Computed values

With HSE06 hybrid DFT, we obtain for La4PrN5 (Immm, no. 71) (remark: 4f levels left out) a calculated VBM–CBM gap of 0.77 eV.
Calculations on Cs3Tl2PuO6 (C2/m) with HSE06 hybrid DFT yield a calculated VBM–CBM gap of 2.97 eV.
Experiment gives Ba3Ta2Se9 (P21/c) a band gap of 1.6 eV (monoclinic Ba3TM2Se9 type, powder, 298 K, UV-vis diffuse reflectance). Calculations on Ba3Ta2Se9 (P21/c, no. 14) with HSE06+D3 yield a calculated VBM–CBM gap of 1.71 eV.
Calculations on BaPd2SbAs (I4/mmm, no. 139) with HSE06 hybrid DFT yield a calculated VBM–CBM gap of 0.00 eV.
Calculations on Hg2Cr2O8·H2O (C2/c, no. 15) with HSE06 hybrid DFT yield a calculated VBM–CBM gap of 3.45 eV.
With HSE06 hybrid DFT, we obtain for SrCr2O4 (Pnma, no. 62) a calculated VBM–CBM gap of 3.88 eV.
Calculations on SrRu2S4O2 (C2, no. 5) ((001) plane strained biaxially by -2%) with r²SCAN+SOC yield a calculated VBM–CBM gap of 0.00 eV.
Calculations on KAgTe (P63/mmc) with HSE06 hybrid DFT yield a calculated VBM–CBM gap of 1.42 eV.
In experiments on unstrained Nb3Sn (A15, Pm-3n), the band gap is 0 eV (a metal, no gap). Calculations on A15 niobium stannide (Pm-3n, no. 223) ((110)-plane biaxial strain: -3%, cell clamped out of plane) with HSE06 hybrid DFT yield a calculated VBM–CBM gap of 0.00 eV.
With r²SCAN+U, we obtain for uranium(III) oxide (U2O3) (P-3m1, no. 164) a calculated VBM–CBM gap of 0.29 eV.
Calculations on FePd4Cu4 (I4/mmm) with r2SCAN meta-GGA yield a calculated VBM–CBM gap of 0.00 eV.
Calculations on Cs3Ca2I2Br5 (I4/mmm, no. 139) with r²SCAN+rVV10 yield a calculated VBM–CBM gap of 4.82 eV.